Calculated properties

MgCd3Zn2S6, (10-10) film, about 12 Å thick ({11-20} on the underlying hexagonal axes), with O for the outermost S by DFT (PBEsol) -> electron affinity χ 4.11 eV
Hf2Ni in I4/mcm by PET-OMat-S (machine-learned potential) -> average volume per atom 17.8 A^3/atom; vs measured: volume 17.95 Å³/atom (diffraction)
zirconium palladium germanide (ZrPdGe) in Pnma by r2SCAN meta-GGA (remark: metallic, and in good metals electrons carry most of the heat) -> Pugh ratio (K/G) 1.95, longitudinal elastic wave velocity (v$_l$) 5.57 km s⁻¹, transverse wave speed c$_T$ 3.08 km s⁻¹, average sound velocity 3.43 km s⁻¹, Debye temperature 396 K, glass limit of κ$_{lat}$ 0.98 W/m-K
calcium carbide (CaC$_2$) in P6$_3$/mmc by HSE06+D3 -> calculated energy band gap 2.97 eV
ordered Cs$_{1.5}$Rb$_{0.5}$RuO$_4$ in P$\bar{3}$m1 by HSE06 hybrid DFT -> maximum magnitude of the atomic-sphere moment μ(Ru) 0.81 μ_B, maximum magnitude of the atomic-sphere moment μ(O) 0.18 μ_B
Ti3Se in P42/n by r2SCAN meta-GGA -> electronic density of states at the Fermi level N(E$_F$) 0.68 per eV per atom
holmium silver selenide (HoAgSe$_2$) in P2$_1$2$_1$2$_1$ by r2SCAN meta-GGA (remark: signs depend on the cell's orientation) -> piezoelectric strain constant d14 -1.1 pC/N, piezoelectric strain constant d25 1.5 pC/N, piezoelectric strain constant d36 5.2 pC/N
NdPt in Cmcm by r2SCAN meta-GGA -> energy of the highest-frequency phonon mode 18 meV
VCr$_2$Pt$_9$ intermetallic in P4/mmm by r2SCAN meta-GGA -> Bader partial charge averaged over V sites 1.43 e, Bader partial charge averaged over Cr sites 1.18 e, Bader partial charge averaged over Pt sites -0.42 e
FeCo$_2$ intermetallic in Cmmm by r2SCAN meta-GGA -> net spin moment 2.22 μB per atom
Cs4Y3NpSe8 in R-3m by r²SCAN+rVV10 -> formation energy per atom -1.98 eV/atom
LaZn$_{13}$ intermetallic in Fm$\bar{3}$c by r2SCAN meta-GGA -> reflectivity (450 nm) 68 %, reflectivity (550 nm) 67 %, reflectivity (633 nm) 65 %, reflectivity (650 nm) 64 %
(210)-oriented Y$_3$CTe surface in Pm$\bar{3}$m by r²SCAN+rVV10 -> surface energy per unit area 0.92 J/m^2
cesium rhodium oxide (Cs$_4$RhO$_4$) in I4/m by r²SCAN+rVV10 -> in-plane (ab) hole effective mass 15 mₑ
yttrium platinum germanide (Y$_3$Pt$_4$Ge$_{13}$) in Cc by r2SCAN meta-GGA -> Bader partial charge averaged over Y sites 1.75 e, Bader partial charge averaged over Pt sites -1.15 e, Bader partial charge averaged over Ge sites -0.05 e
CoCuGa$_2$ intermetallic in P4/mmm by r2SCAN meta-GGA -> shear modulus μ 54.4 GPa, Young's modulus E 146 GPa, Poisson's ratio σ 0.34, ρ 8.73 g/cm³, bulk modulus −V(∂P/∂V) 149 GPa, universal anisotropy factor A$_U$ 1.3
ordered Sn$_{0.5}$Ge$_{0.5}$Se$_2$ in C2/m, +1.5% biaxial strain in the (100) plane, other dimensions held by optB88-vdW -> lowest optical phonon frequency at Γ (imaginary shown as negative) 57.90 cm-1
Ag4Bi3InS8 in R-3m, holes by r²SCAN + SOC (remark: The undoped crystal's own electrons and holes change the coefficient by 10 μV/K or more up to 10²⁰ per cm³ at 300 K, up to 10²¹ at 600 K and up to 10²¹ at 900 K, and the second set's often at heavier doping and lower temperature too. Those values hang on the overlap, and on giving electrons and holes the same relaxation time. r2SCAN can close a real gap. HSE06 gives these bands a gap of 0.06 eV) -> Seebeck coefficient S at T = 600 K and doping concentration 1e+18 cm⁻³ 51 uV/K, Seebeck coefficient S at T = 600 K and doping concentration 1e+19 cm⁻³ 55 uV/K, Seebeck coefficient S at T = 600 K and doping concentration 1e+20 cm⁻³ 87 uV/K, Seebeck coefficient S at T = 600 K and doping concentration 1e+21 cm⁻³ 103 uV/K
ordered RhSI$_{0.5}$Br$_{0.5}$ in Cm by r²SCAN+rVV10 -> average volume per atom 22.6 A^3/atom
chromium tin selenide (CrSnSe$_3$) in R$\bar{3}$ by r²SCAN+rVV10 -> Bader partial charge averaged over Cr sites 1.24 e, Bader partial charge averaged over Sn sites 0.93 e, Bader partial charge averaged over Se sites -0.72 e
CaSn2O3 in Pnma by r²SCAN+rVV10 -> shear modulus μ 19 GPa, Young's modulus E 48 GPa
Fe$_3$MnBi$_2$BaKO$_{10}$ in Pmm2 by r2SCAN meta-GGA -> formation energy per atom -1.79 eV/atom
LaZrAu2Ga2 in P-6m2 by r2SCAN meta-GGA -> electronic density of states at the Fermi level N(E$_F$) 0.60 per eV per atom
lithium zirconium ruthenium oxide (Li$_4$ZrRuO$_6$) in C2 by r2SCAN meta-GGA -> m*$_h$,a 2.5 mₑ, hole effective mass along b 26 mₑ
Ho$_4$IrIn intermetallic in F$\bar{4}$3m by r2SCAN meta-GGA -> In 5p orbital occupancy per atom 2.4, mean energy of the filled indium 5p states measured from the Fermi level -2.19 eV
gadolinium yttrium boride (GdYB$_8$) in Cmmm by r2SCAN meta-GGA -> electronic density of states at the Fermi level N(E$_F$) 0.099 per eV per atom
NbBaO$_2$N in P4mm, at 300 K by r2SCAN meta-GGA -> lattice thermal conductivity (κ$_l$) along [100] 11 W/m-K, phonon thermal conductivity along b 11 W/m-K, κ$_L$ along c 7.5 W/m-K
copper molybdenum bromide (Cu$_2$MoBr$_6$) in R$\bar{3}$, sheet, 1 layer by rVV10 -> cleaving energy 0.34 J/m^2
Ag2CdSnTe3S in P1 by r2SCAN meta-GGA -> ρ 5.70 g/cm³, energy above the convex hull of competing phases 19 meV per atom, E$_{coh}$ 2.78 eV/atom
BaRuO4 in P21/c by PBEsol+DMFT at 600 K -> magnetic-ion share of the DMFT DOS at the gap edge where that share is smaller (0 if gapless or if a wide band sets the gap) 46 %
HgAg$_2$SiS$_2$Se$_2$ in Fmm2 by r2SCAN meta-GGA -> lowest optical phonon frequency at Γ (imaginary shown as negative) 11.77 cm-1
potassium silver palladium fluoride (K$_2$AgPdF$_6$) in Fm$\bar{3}$m by r2SCAN meta-GGA -> Bader partial charge averaged over K sites 0.92 e, Bader partial charge averaged over Ag sites 1.02 e, Bader partial charge averaged over Pd sites 1.44 e, Bader partial charge averaged over F sites -0.71 e